DFT results

Mn2Nb2O7 (021) (C2/m, #12) (terminated by O over O, from the bulk band edges) was studied in HSE06, where its surface ionisation energy equals 7.71 eV.
Within PBEsol+DMFT, VAu (Pm-3m) is found to have a maximum PM-phase persistent d-shell moment of 2.733 Bohr magnetons and a highest instantaneous on-site magnetic moment of the d electrons of 3.083 Bohr magnetons.
Sc6CrGa2 (P-62m, #189) was studied in r2SCAN, where its Sc-3d N(E_F) per eV per Sc atom equals 0.68, its Cr-3d N(E_F) per eV per Cr atom equals 0.49, its Ga-4s N(E_F) per eV per Ga atom equals 0.018 and its Ga-4p N(E_F) per eV per Ga atom equals 0.27.
Within r²SCAN+rVV10, a sheet of FeCl2 (two layers, turned 180°, Cl over Cl) is found to have a workfunction of 5.42 eV.
MgTiAu2 (P63/mmc, #194) was studied in PET-MAD-S 1.6 (machine-learned potential) (remark: without LO-TO splitting), where its highest optical phonon frequency at Γ equals 313 cm⁻¹.
Within r2SCAN, Y5Si3N9 (Cmce) is found to have a D_calc of 5.06 g/cc, an energy above the convex hull of competing phases of 75 meV per atom and a cohesion energy of 6.20 eV atom⁻¹.
Mg2PtIn (P4/mmm, #123) was studied in r2SCAN, where its unscreened plasma frequency equals 7.14 eV, its rms electron group velocity at E_F equals 12.0 ×10⁵ m/s, its ρ·λ equals 12.1 ×10⁻¹⁶ Ω m², its lowest Drude plasma frequency equals 7.02 eV, its largest principal plasma frequency equals 7.20 eV and its resistivity–mean free path product along the best axis equals 11.8 ×10⁻¹⁶ Ω m².
MgHg4Se5 (I-4m2, #119) was studied in r²SCAN+rVV10 (remark: may be too low, without LO-TO splitting), where its frequency of the highest phonon mode equals 302 cm⁻¹.
Rb2ThCl8 (C2/m) was studied in r²SCAN+rVV10, where its Th NQCC (absolute value) equals 1198 MHz and its highest-frequency Th NQR line equals 335 MHz.
Within r²SCAN shifted to the HSE06 gap + spin-orbit coupling, Ba2Pa2O7 (Imma, #74) is found to have a direct optical absorption onset E_onset at 1 μm⁻¹ of 5.17 eV, a calculated offset of the absorption onset above the band gap of 0.68 eV, a direct optical absorption onset E_onset at 10 μm⁻¹ of 5.97 eV, an absorption coefficient at 589 nm from direct transitions of 0.00 per μm and a photovoltaic efficiency limit of a 0.5 μm film from direct optical transitions of 0.0 %.
the Al-terminated aluminium diboride-type aluminum diboride (0001)–gallium(010) interface was studied in r²SCAN+rVV10, where its interfacial cleavage energy equals 1.66 J m-2, its effective work of adhesion min(W_sep, 2γ_metal) equals 1.66 J m-2 and its equilibrium interfacial distance d_0 equals 2.11 Å.
Within r2SCAN, Rb2Ag(BF4)F2 (P1, #1) is found to have an average atomic basin volume of rubidium from Bader analysis of 25.1 Å^3, an average atomic basin volume of silver from Bader analysis of 24.3 Å^3, an average atomic basin volume of boron from Bader analysis of 1.0 Å^3 and an average atomic basin volume of fluorine from Bader analysis of 15.6 Å^3.
RuPt3 (P4/mmm) was studied in r2SCAN, where its basal-plane resistivity due to electron-phonon scattering at 300 K equals 9.615 micro-ohm cm, its c-axis electron-phonon resistivity at 300 K equals 13.44 micro-ohm cm, its λ equals 0.404 and its electronic mean free path at T = 300 K equals 6.111 nm.
C8H4KNO2 (P21/c, #14) was studied in HSE06, where its calculated VBM–CBM gap equals 3.81 eV.
The 193Ir Mössbauer parameters of ScIrSn (P63/mmc, #194) was studied in r2SCAN, where its iridium isomer shift referenced to metallic iridium equals 0.27 mm/s.
CsY4BiTe4 (R-3m, #166) was studied in phonons alone in r²SCAN, at 300 K, where its electronic mean free path ℓ at T = 300 K calculated with r²SCAN equals 5.1 nm.
C5H5AgClN5O4 (P-1, #2) was studied in r²SCAN+rVV10, where its V/N equals 10.4 A^3/atom. Measurements on it find a volume of 10.72 Å³/atom (113 K, diffraction).
An interstitial Ag atom in MgZnS2 (P-4m2, #115) was studied in r²SCAN, against HSE06's band edges, where its donor ionisation energy (E_C − E_D) equals 0.24 eV, its acceptor ionisation energy (E_A − E_V) equals 3.64 eV and its distance of the deepest charge transition level from the closer band edge equals 0.24 eV.
Within HSE06, Zn4TeS3 (Pmn21) is found to have a calculated VBM–CBM gap of 2.91 eV.
Within r2SCAN, YCuZnP2 (P3m1, #156) is found to have a largest ω_LO among the polar modes of 349 cm⁻¹.
BaCaTaNbO6 (F-43m) (+3% uniaxial strain along [001], other dimensions held) was studied in HISS+SOC, where its density of electronic states g(E) within roughly 0.2 eV on either side of the Fermi level equals 0.239 states/eV per atom, its energy relative to the unstrained structure equals 11.96 meV per atom and its uniaxial stress (+ tensile, − compressive) equals 9.334 GPa.
KSn2VF8 (P-1, #2) was studied in r²SCAN+U+rVV10, where its energy above the convex hull equals 34 meV per atom, its D_calc equals 4.28 g/cc and its formation enthalpy with spin-orbit coupling equals -2.784 eV atom⁻¹.
La on Ba's site in Ba3Al3As5 (R-3c) (site 6a at 0 0 0.25, in the growth that favours it most) was studied in r²SCAN+rVV10 with HSE06 band edges, where its midgap formation energy equals 0.57 eV.
Within r²SCAN shifted to the HSE06 gap, Ba2Zn2AsPO (Cm, #8) is found to have a zero-frequency electronic refractive index of 2.81, an ε_inf of 7.90, an index of refraction at 589 nm of 3.24, a birefringence Δn at long wavelengths of 0.245, a refractive-index anisotropy at 589 nm of 0.406 and a direct optical absorption onset E_onset at 1 μm⁻¹ of 2.05 eV.